Task: estimate the r2SCAN+rVV10 result for Nb2MoTe2Se4 (R3m, No. 160).
Answer: G-modulus 25.9 GPa, modulus of elasticity in tension 64.7 GPa, ν 0.25, density 6.70 g/cm^3, bulk modulus 34.7 GPa and universal elastic anisotropy (AU) 3.5

Experiment gives undoped RbZn2BO3Br2 (R32) an optical gap of 5.79 eV (UV absorption edge).
Q: What does r2SCAN0 give for a neutral Br vacancy in RbZn2BO3Br2 (R32) (36-atom cell)?
A: The calculated maximum bandgap in the neighbourhood of the Fermi energy is 3.293 eV, the calculated energy of the lowest unoccupied state relative to the highest occupied state is 2.382 eV, the total spin magnetic moment of the cell is 1 μ_B and the largest local magnetic moment (spin contribution) is 0.117 μ_B.